Simulation summary

Compound; Space group; System; Method; Volume per atom [Å3/atom]; measured
ordered Ta0.5Nb0.5WO4; Cmm2, No. 35; -; PET-OMAD-S (machine-learned potential); 11.4; -
GaAs; -; at 2 GPa; GFN1-xTB (tight binding); 23.2; GaAs (F-43m) at ambient pressure: volume 22.59 Å³/atom (diffraction)
Au; Fm-3m; -1% biaxial strain in the (001) plane; r2SCAN; 17.5; unstrained Au (Fm-3m): volume 16.96 Å³/atom (diffraction)
Na2AlGe; P4/nmm, No. 129; -; r2SCAN; 25.1; -
SrCaIBr3; P21; -; r²SCAN+rVV10; 32.9; -
Ag2IrNbS4; R3m, No. 160; -; r2SCAN; 19.5; -
K2MnO4; C2/m, No. 12; -; r²SCAN+U; 16.5; K2MnO4 (Pnma): volume 16.65 Å³/atom (diffraction)
AlIrAgCu; P3m1, No. 156; -; PET-MAD-S 1.6 (machine-learned potential); 14.4; -
Hg2ZrCl5; I4/m, No. 87; -; r²SCAN+D4; 29.6; -
CsCl-type ScAl; -; -; AM05; 18.9; -
NbNiTl; F-43m, No. 216; -; r²SCAN+rVV10; 17.8; -
CaF2; Fm-3m, No. 225; -; RPBE; 14.7; volume 13.58 Å³/atom (diffraction)
LaBiMn2O6; R3; -; PBE0; 12.1; -
Sr2CrF6; Immm; -; r²SCAN+U; 14.7; -
simmonsite Na2LiAlF6; -; -; PBE0; 10.6; volume 10.63 Å³/atom (293 K, diffraction)
WSiC2; P-4m2, No. 115; -; vdW-DF-cx; 11.8; -